UFeS3 [Cmcm] by SevenNet-0 (machine-learned potential) => energy of formation -0.97 eV per atom
Cs2NiFeO4 [P-1] by hybrid DFT (HSE06) => energy of formation -1.46 eV per atom
Cs4Au2HI [Cmcm] by r2SCAN+rVV10 => energy of formation -0.61 eV per atom
CsK2At3 [P-3m1] by r2SCAN+rVV10 => energy of formation -1.51 eV per atom
Sr2Ca6RhAg [Fm-3m] by DFT (r2SCAN) => energy of formation -0.17 eV per atom
NiHf4S8 [C2/m] by DFT (r2SCAN) => energy of formation -1.60 eV per atom
Cs3SrGe2Cl9 [P-3m1] by r2SCAN+rVV10 => energy of formation -1.93 eV per atom
MnCrB8 [P2/m] by DFT (r2SCAN) => energy of formation -0.26 eV per atom
GeIrO4 [P2/c] by DFT (r2SCAN) => energy of formation -1.25 eV per atom
Hf4ZrC4 [I4/m] by DFT (r2SCAN) => energy of formation -0.99 eV per atom
Zn2WO4 [C2/c] by DFT (PBEsol) => energy of formation -1.62 eV per atom
Pd3SeS5 [P3m1] by rVV10 => energy of formation -0.30 eV per atom
Zr10Ga3Bi3 [P-62m] by DFT (LDA) (remark: doubtful: it includes the strain energy of another functional's geometry) => energy of formation -0.51 eV per atom
MgAgAl2 [Cmcm] by DFT (r2SCAN) => energy of formation -0.08 eV per atom
LaAl(BO3)2 [R-3] by DFT (r2SCAN) => energy of formation -3.15 eV per atom
Re3S4Se2 [P3m1] by RPA@r2SCAN => energy of formation -0.27 eV per atom
ScSe [P63/mmc] by DFT (r2SCAN) => energy of formation -1.83 eV per atom
WIr3O8 [R-3] by DFT (r2SCAN) => energy of formation -1.20 eV per atom
BaMg2O3 [Immm] by DFT (r2SCAN) => energy of formation -2.85 eV per atom
La2Pt3Zn4Ga [P-4m2] by DFT (r2SCAN) => energy of formation -0.80 eV per atom
ScAuSn [P-62m] by r2SCAN+SOC (remark: doubtful: it includes the strain energy of another functional's geometry) => energy of formation -0.69 eV per atom
AlGaIn6N6As2 [Cm] by r2SCAN+rVV10 => energy of formation -0.22 eV per atom
W6C5 [P63/mcm] by DFT (r2SCAN) => energy of formation -0.07 eV per atom
ScSb [P63/mmc] by MACE-MPA-0 (machine-learned potential) => energy of formation -0.94 eV per atom [lab value: ScSb (Fm-3m): formation enthalpy -224 kJ/mol (298 K, direct synthesis calorimetry)]